Calculated properties

Within r²SCAN+rVV10, C22H24O8 in P-1 is found to have a hole mass (at 3° from c) of 2.6 m_e and a hole mass (at 14° from a) of 23 m_e.
CaCdCu4O6 in Pmm2 was studied in HSE06, where its volume equals 12.2 Å³/atom.
Within r²SCAN+rVV10, TlUSe3 in C2/m is found to have a nearest neighbours (U–Se) of 2.61 Å and a nearest neighbours (Tl–Se) of 3.04 Å.
WSnS2Se2 in P-3m1 was studied in BEEF-vdW, where its volume equals 24.2 Å³/atom.
Within HSE06, ordered In2Se0.5S0.5 in Amm2 (under biaxial strain of +1.5% in the (001) plane) is found to have a calculated band gap of 0.00 eV.
Within PBEsol+SOC, ScPtNi2 in P4/mmm (under an applied pressure of 10 GPa) is found to have a density of states within about 0.2 eV of the Fermi level of 0.931 states/eV per atom, a largest spin moment on one atom of 0.165 μB and a largest orbital moment on one atom, in size of 0.014 μB.
PaO2Cl in Cmcm was studied in r²SCAN+rVV10, where its mean Bader basin volume (Pa) equals 16.2 Å³, its mean Bader basin volume (O) equals 15.1 Å³ and its mean Bader basin volume (Cl) equals 31.7 Å³.
Within r2SCAN, SrIn6Sn4 in P-6m2 is found to have a states at Fermi level with spin-orbit coupling of 0.49 per eV per atom.
Within r2SCAN, La2Ni4AuP3 in P-4m2 is found to have an interband ε2 (0.5 eV) of 46, an interband ε2 (0.75 eV) of 26, an interband ε2 (1 eV) of 22, an interband ε2 (1.25 eV) of 25, an interband ε2 (1.5 eV) of 21 and an interband ε2 (2 eV) of 15.
Mg2VO4 in I41/amd was studied in r²SCAN+U (remark: the magnetic order is undecided), where its largest atomic moment equals 0.76 μB, its magnetisation equals 0.16 T and its lead of parallel spins over the best other order equals 0.0 meV per magnetic atom.
Ni2VS3 in P21/m was studied in r²SCAN+rVV10, where its field gradient Vzz (V) equals -3.70 ×10²¹ V/m², its field gradient's asymmetry (V) equals 0.14, its quadrupole coupling size (V) equals 4.65 MHz and its highest NQR line (V) equals 0.994 MHz.
Within r2SCAN, AlNb3(PO4)6 in R3 is found to have a largest longitudinal e of 0.11 C/m², a largest longitudinal d of 2.3 pC/N, a largest shear d of 2.7 pC/N, a size of hydrostatic d of 1.4 pC/N, a largest longitudinal g of 25.4 mV m/N and a largest thickness coupling k2 of 0.2 %.
SrBi3CuS6 in Pmc21 was studied in r2SCAN, where its field gradient Vzz (Sr) equals 2.66 ×10²¹ V/m², its field gradient's asymmetry (Sr) equals 0.60, its quadrupole coupling size (Sr) equals 19.6 MHz, its highest NQR line (Sr) equals 3.17 MHz, its field gradient Vzz (Cu) equals 4.38 ×10²¹ V/m² and its field gradient's asymmetry (Cu) equals 0.06.
CoRh2GeO6 in R3 was studied in r²SCAN+U shifted to the HSE06 gap, where its refractive index at long wavelengths equals 2.55, its electronic permittivity equals 6.52, its refractive index at 589 nm equals 2.73, its birefringence at long wavelengths equals 0.054, its birefringence at 589 nm equals 0.082 and its Abbe number equals 10.
BaTeO3 in P21/m was studied in r2SCAN, where its elastic constant (C46) equals 8.5 GPa.
Within r2SCAN, YCu2In in P63/mmc is found to have a volume of 18.6 Å³/atom. Experiment gives YCu2In (Fm-3m) a volume of 17.98 Å³/atom (diffraction).
Hf2ZrMn in Cmcm was studied in r²SCAN + SOC, where its magnetic anisotropy constant equals 1.11 MJ/m³ and its magnetic anisotropy energy equals 0.57 meV per magnetic atom.
Sr2Si3Al5 in P-4m2 was studied in GAM (remark: doubtful: it relaxed to a cell whose proportions differ from the given one's by over 8%), where its volume equals 19.1 Å³/atom.
A (010) slab of InGaAl2P2Sb2 in Cm (6.2 Å thick layer) was studied in PBEsol+D3(BJ), where its surface electron affinity equals 4.32 eV.
CuAgSn in Immm was studied in r2SCAN, where its field gradient Vzz (Cu) equals -1.77 ×10²¹ V/m², its field gradient's asymmetry (Cu) equals 0.45, its quadrupole coupling size (Cu) equals 9.40 MHz, its highest NQR line (Cu) equals 4.86 MHz, its field gradient Vzz (Ag) equals 1.91 ×10²¹ V/m² and its field gradient's asymmetry (Ag) equals 0.27.
Within r2SCAN, Cu4ZrO4 in R-3m is found to have a largest atomic moment of 0.24 μB, a magnetisation of 0.00 T, a size of the spin polarisation at Fermi level of 0.00 % and a lead of parallel spins over the best other order of -6 meV per magnetic atom.
Within r2SCAN, BaYPd2Ga2 in P-3m1 is found to have an interband ε2 (3 eV) of 6.4 and an interband ε2 (5 eV) of 5.2.
Holes in the valence band of AgSc(SeO4)2 in C2/m was studied in HSE06 + SOC (remark: The holes are so heavy that they may hop rather than move in bands, which the calculation assumes), where its highest power factor over relaxation time (300 K) equals 9.3 ×10¹⁰ W/(m K² s), its highest power factor over relaxation time (600 K) equals 8.6 ×10¹⁰ W/(m K² s) and its highest power factor over relaxation time (900 K) equals 7.0 ×10¹⁰ W/(m K² s).
CsBr4 in P21/c was studied in r²SCAN+rVV10, where its field gradient Vzz (Cs) equals -1.93 ×10²¹ V/m², its field gradient's asymmetry (Cs) equals 0.88, its quadrupole coupling size (Cs) equals 0.160 MHz and its highest NQR line (Cs) equals 0.031 MHz.